* ScNb2Tc2 (space group R-3m, no. 166): DFT-r2SCAN average volume per atom 16.7 Å³ per atom
* W7Re2B4C7 (space group P-6m2, no. 187): DFT-r2SCAN average volume per atom 10.0 Å³ per atom
* HfZr2Ru4Ge4 (space group Immm): PET-OMat-S (machine-learned potential) average volume per atom 16.7 Å³ per atom
* TiRu3 (space group I4/mmm): DFT-HSE06 average volume per atom 13.8 Å³ per atom
* L12 Mn3Ir: vdW-DF3-opt2 average volume per atom 12.1 Å³ per atom
* PS2 (space group C2/m): MACE-MPA-0+D3(BJ) (machine-learned potential) average volume per atom 20.8 Å³ per atom
* Rb2ZnGeSe4 (space group I-42m): r2SCAN+rVV10 average volume per atom 27.5 Å³ per atom
* TiAu4 (space group I4/m, no. 87), uniaxially strained by +1% along [100]: DFT-HSE06 average volume per atom 16.9 Å³ per atom
* BaMgAg2 (space group Pmmn): DFT-r2SCAN average volume per atom 28.8 Å³ per atom
* MgPtSi2 (space group P21/m): DFT-r2SCAN average volume per atom 16.7 Å³ per atom
* TaFe5 (space group Cmmm, no. 65): DFT-r2SCAN average volume per atom 12.5 Å³ per atom
* thortveitite-type Mn2P2O7: r2SCAN+U average volume per atom 11.5 Å³ per atom; vs expt.: volume = 11.45 Å³/atom (diffraction)